Calculated properties

- TlCa2BiTe4 (#65): r2SCAN, of the electrons alone birefringence 0.244, refractive index 3.814
- CdAsP (#91): r2SCAN+rVV10 density 5.17 g/cm³, energy above competing phases 25 meV/atom, cohesive energy 2.77 eV/atom
- Li2MnVF6 (R3): r2SCAN+U density 3.55 g/cm³
- BaSrV2O6 (P4/mmm): DFT (r2SCAN) density 5.97 g/cm³, energy above competing phases 41 meV/atom, cohesive energy 6.02 eV/atom, states at Fermi level 0.29 per eV per atom
- TiCl3 (#2): r2SCAN+U volume 26 Å³ per atom [experiment: TiCl3 (R-3): volume = 24.04 Å³/atom (diffraction)]
- LiCoMnO4 (#74): DFT-PBE density 4.62 g/cm³, energy above competing phases -33 meV/atom, cohesive energy 4.93 eV/atom
- CsSnBrCl2 (P4/mmm): HSEsol theoretical band gap 0.7 eV [experiment: CsSnBrCl2 (alloy, Pm-3m): band gap = 2.42 eV (diffuse reflectance)]
- Sr2MgP2 (#72): r2SCAN+rVV10 energy of formation -1.2 eV per atom
- Rb3CoF6 (#12): r2SCAN+U (remark: the magnetic order is undecided) magnetisation 0.26 T, lead of parallel spins over the best other order 0.0 meV per magnetic atom
- K2Mn2O3 (#134): DFT-PBE theoretical least direct gap 0.58 eV
- rock-salt NbC: DFT (LDA) bulk modulus 334 GPa [experiment: bulk modulus = 307 GPa (initial value from lattice parameter compression, shock-based marker pressure scale, high-pressure X-ray diffraction)]
- ZnHgSeTe (R3m), (11-20) surface, 6.4 Å film: hybrid DFT (HSE06) surface ionization energy 5.8 eV
- B2PN (#115): DFT-PBEsol volume 9 Å³ per atom
- CsPb2I2Cl3 (#15): DFT-PBE density 5.09 g/cm³, energy above competing phases 33 meV/atom, cohesive energy 2.90 eV/atom
- α-MnS: hybrid DFT (HSE06) theoretical least direct gap 3.53 eV, density 4.10 g/cm³ [experiment: density = 4 g/cm³ (α, cubic, 298 K)]
- HgMnBr4 (#166): r2SCAN+U+rVV10 energy of formation -0.9 eV per atom
- (100)-oriented Zn5S2Se2Te surface (#44), 8.0 Å thick film: PET-OMAD-S (machine-learned potential) surface energy 0.4 J/m²
- γ-MoC: DFT-PBEsol resistivity times mean free path, ρλ (along c) 18.35 10⁻¹⁶ Ω m²
- GeAs (#156): r2SCAN+D4 net moment 0.0 μB per atom
- RbLiCl2 (#63): DFT (r2SCAN) density 2.53 g/cm³, energy above competing phases -4 meV/atom, cohesive energy 3.39 eV/atom
- NaLiZn2Sb2 (#122): DFT (r2SCAN) density 5.14 g/cm³, energy above competing phases 35 meV/atom, cohesive energy 2.18 eV/atom
- Ag2TeS3 (#9): r2SCAN+rVV10 density 5.39 g/cm³, energy above competing phases -5 meV/atom, cohesive energy 3.10 eV/atom
- Rb2HfO3 (#62): r2SCAN with spin-orbit coupling, ΔSCF scaled to measurement energy of Bi³⁺'s A band in absorption 3.15 eV
- GaAlP2 (#115): DFT-PBE (remark: doubtful) mean electron mass 0.41 electron masses
- Ru3SnC (Pm-3m): DFT (r2SCAN) net moment 0.0 μB per atom
- NeFeF3 (#221): r2SCAN+U fit to orders, Monte Carlo Néel temperature by the fit to orders 445 K
- BaPdH2 (#127): DFT-PBEsol density 6.71 g/cm³, states at Fermi level 0.12 per eV per atom
- CaBiI (P4/nmm): r2SCAN+rVV10 width of the clear window above the lowest plasmon 0.00 eV, width of the hyperbolic range of photon energy 2.02 eV, chroma C* 32, lightness L* 73, redness a* 13, yellowness b* 29
- LiBiCl4 (#12), two-dimensional (2D) nanosheet, 1-layer: SevenNet-l3i5+D3(BJ) (machine-learned potential) cleavage energy 0.2 J/m²
- AlTaC2 (#166): DFT (r2SCAN) lowest optical phonon at the zone centre (negative if imaginary) 110.0 cm⁻¹, resistivity from phonons at 300 K (in the basal plane) 25.97 μΩ cm, resistivity from phonons at 300 K (along c) 32.57 μΩ cm, electron-phonon coupling constant λ 0.559, electrons' mean free path at 300 K 7.721 nm
- Ba2TiZrO6 (#123), -2% [100] uniaxial strain: LAK theoretical band gap 2.8 eV [experiment: unstrained Ba2TiZrO6 (alloy, Pm-3m): band gap = 3.3 eV (diffuse reflectance)]
- Sn2GeSi (P-4m2): SevenNet-l3i5 (machine-learned potential) bulk modulus 55 GPa